Calculated properties

Ca3Ni2Al2 (space group Pbcm, no. 57) | r2SCAN | ħω_p: 1.92 eV | rms band velocity at the Fermi level: 2.25 ×10⁵ m/s | resistivity–mean free path product (ρλ): 33.9 ×10⁻¹⁶ Ω m² | minimum plasma frequency: 1.23 eV | largest principal plasma frequency: 2.40 eV | resistivity × MFP along the best axis: 24.5 ×10⁻¹⁶ Ω m²
Sr2GeAsP (space group P21/m) | r2SCAN+rVV10 | ΔE_f: -0.9 eV atom⁻¹
Am3Si4 (space group Immm) | r2SCAN | saturation magnetisation μ_0M_s: 0.60 T | spin polarization at E_F: 41 %
Zr5InBi3 (space group P63/mcm, no. 193) | r2SCAN | Zr 4d PDOS at E_F (states/eV/Zr atom): 0.60 | In 5s PDOS at E_F (states/eV/In atom): 0.016 | In 5p PDOS at E_F (states/eV/In atom): 0.13 | Bi 6s PDOS at E_F (states/eV/Bi atom): 0.013 | Bi 6p PDOS at E_F (states/eV/Bi atom): 0.093
Sr3RuO5 (space group P63/mmc, no. 194) | r2SCAN (remark: the magnetic order is undecided) | highest magnetic moment on any atom: 0.31 μB | saturation magnetisation μ_0M_s: 0.05 T | absolute spin polarisation at the Fermi level: 22 % | magnetic energy difference ΔE = E_other − E_FM (lowest-energy other order): 0.0 meV per magnetic atom
Tl2SrBr4 (space group C2/m, no. 12) | r2SCAN+rVV10 | E_hull: 49 meV atom⁻¹ | cohesion energy: 3.34 eV atom⁻¹ | crystallographic density D_x: 5.73 g/cc | formation energy with SOC: -1.493 eV atom⁻¹
LuNpO3 (space group Pnma, no. 62) | r2SCAN+U | largest spin magnetic moment in an atom-centered sphere: 3.36 μB | stabilization energy of the best altermagnetic state over the best competing magnetic state: -3.4 meV per magnetic atom
AcWN3 (space group Pca21, no. 29) | HSE06 | volume per atom: 13 Å3/atom
ScIn3/SiGe(100) contact | r2SCAN | interfacial energy: 0.64 J/m^2
Y4Ag3Sn (space group I4/mmm, no. 139) | r2SCAN | L*: 74 | CIELAB red-green coordinate a*: 0.00 | color parameter b*: 8 | chroma C*: 8
KVCl4 (space group I41/amd, no. 141) | r2SCAN+U+rVV10 | 3p-projected electron count per K site in the occupied bands: 6.0 | DOS-weighted average of E − E_VBM over occupied K 3p states: -12.45 eV | 3d-projected electron count per V site in the occupied bands: 3.4 | DOS-weighted average of E − E_VBM over occupied V 3d states: -2.15 eV | 3p-projected electron count per Cl site in the occupied bands: 5.5 | DOS-weighted average of E − E_VBM over occupied Cl 3p states: -2.73 eV
SrAgScS3 (space group P21/m, no. 11) | HSE06 | calculated minimum direct band gap: 1.73 eV | bandgap calculated with spin–orbit coupling (SOC): 1.62 eV
Ba4B2ON4 (space group Cmce, no. 64), p-type conduction | HSE06 + spin-orbit coupling | S at carrier concentration 1e+18 cm⁻³ and T = 600 K: 718 uV/K | S at carrier concentration 1e+19 cm⁻³ and T = 600 K: 520 uV/K | S at carrier concentration 1e+20 cm⁻³ and T = 600 K: 322 uV/K | S at carrier concentration 1e+21 cm⁻³ and T = 600 K: 131 uV/K
Nb4SiBi2 (space group I4/mcm, no. 140) | r2SCAN | interband contribution to ε_2 at 0.5 eV: 38 | interband contribution to ε_2 at 0.75 eV: 30 | interband contribution to ε_2 at 1 eV: 28 | interband contribution to ε_2 at 1.25 eV: 24 | interband contribution to ε_2 at 1.5 eV: 25 | interband contribution to ε_2 at 2 eV: 23
antifluorite Mg2Ge (space group Fm-3m) | PET-MAD-S 1.6+D3(BJ) (machine-learned potential) | volume per atom: 21 Å3/atom
Sn2SSeTe2 (space group C2/m, no. 12), neutral Se antisite on the Sn site (next to 2 S, 2 Se and 2 Te), 36-atom simulation cell, with respect to the elemental phases | LDA | defect formation enthalpy ΔH_f: 1.2 eV
GeSiTe3 (space group P-31m, no. 162), calculated at 600 K | r2SCAN+rVV10 (remark: metallic, and in good metals electrons carry most of the heat; the lattice part leaves out scattering by electrons, so may be too high) | κ_L: 1.2 W m⁻¹ K⁻¹ | lattice thermal conductivity without isotope scattering: 1.2 W m⁻¹ K⁻¹ | lattice thermal conductivity at a grain size of 100 nm: 0.98 W m⁻¹ K⁻¹ | thermal diffusivity of the lattice: 0.84 mm²/s | C_V: 1.41 MJ/(m³ K) | anharmonic phonon linewidth as a percentage of phonon frequency (weighted by heat capacity): 5.0
MgZrRuIr (space group F-43m, no. 216) | r2SCAN | N(E_F) including spin-orbit coupling: 0.61 per eV per atom | binding energy per atom relative to free atoms (SOC included): 5.55 eV atom⁻¹
cubic zirconium(III) nitride, dilute Cu dopant | r2SCAN | change in supercell volume due to one Cu atom: -1.2 Å3 | excess of the dissolution enthalpy at saturation over its element-referenced value: 0.00 eV
BaSrNiWO6 (space group F-43m, no. 216) | Meep, on r2SCAN+U with the gap of HSE06 | WGP extinction ratio at 248 nm: 10.7 dB | WGP transmission T (λ = 248 nm): 62 %
(111)-oriented YScZnGa surface (space group F-43m, no. 216), top layer Zn, then Sc | r2SCAN | E_vac − E_F: 4.0 eV
Ag3Bi (space group Pmmn, no. 59), lattice parameters set to Ag3Sb values | r2SCAN | frequency of the lowest Γ-point optical mode (negative values denote imaginary frequencies): 48.42 cm^-1
indium monophosphide (InP) (space group P42/mnm, no. 136) | r2SCAN+rVV10 (remark: without LO-TO splitting) | highest phonon wavenumber at q = 0 (without LO–TO splitting): 352 cm^-1 [lab value: InP (zinc blende, F-43m): highest zone-centre phonon 305 cm⁻¹ (single crystal, 300 K, Raman scattering)]
O-Ga glass (40 at.% Ga, balance O), Nb-for-Ga substitution | HSE06 (remark: this method missed its lab check; a learned potential made the glass; only 2 of 6 sites gave a value) | site-to-site standard deviation of the vertical transition level (-1 → 0) relative to the valence band maximum: 0.60 eV
La2AuGa10 (space group I4/mmm, no. 139) | r2SCAN | La 5d PDOS at E_F (states/eV/La atom): 0.31 | La 4f PDOS at E_F (states/eV/La atom): 0.13 | Au 5d PDOS at E_F (states/eV/Au atom): 0.057 | Ga 4s PDOS at E_F (states/eV/Ga atom): 0.054 | Ga 4p PDOS at E_F (states/eV/Ga atom): 0.16
LiSrBS3 (space group Pnma) | r2SCAN | hole polaron level above the VBM: 1.63 eV | stabilisation energy of the self-trapped hole relative to the delocalised hole: 0.57 eV
CsYHgSe3 (space group Cmcm, no. 63) | revPBE | a: 4.354 Å | lattice constant b: 16.836 Å | lattice parameter c: 11.302 Å [lab value: a = 4.223, b = 15.839, c = 10.997 Å (153 K, diffraction, on the paper's own axes)]
TiCoNiSi (space group F-43m, no. 216) | r2SCAN | optical absorption per unit volume of a small spherical particle in water between 400 and 700 nm: 9.2 μm²/μm³ | optical absorption per unit volume of a small spherical particle in water between 700 and 1350 nm: 6.0 μm²/μm³
Nb6Mo5Ga (space group Immm, no. 71) | r2SCAN | interband contribution to ε_2 at 3 eV: 22 | interband contribution to ε_2 at 5 eV: 16
Dy2Co2Al (space group Immm) | r2SCAN | ΔE_f: -0.3 eV atom⁻¹
TbHg(110) [Pm-3m]/InGaSb2(100) [P-4m2] [zincblende (110)] interface | r2SCAN+rVV10 | minimum interfacial distance: 2.85 Å | interface dipole potential step ΔV: -0.49 eV
BaSrFe4O8 (space group P-31m) | PBEsol+U | clamped-ion dielectric permittivity ε(∞): 4.71 | lattice contribution to the permittivity ε_latt: 19.4 | optical refractive index: 2.17 | birefringence δ: 0.186 | reflectivity below the band gap: 0.136 | electronic polarizability volume: 27.0 Å³ per formula unit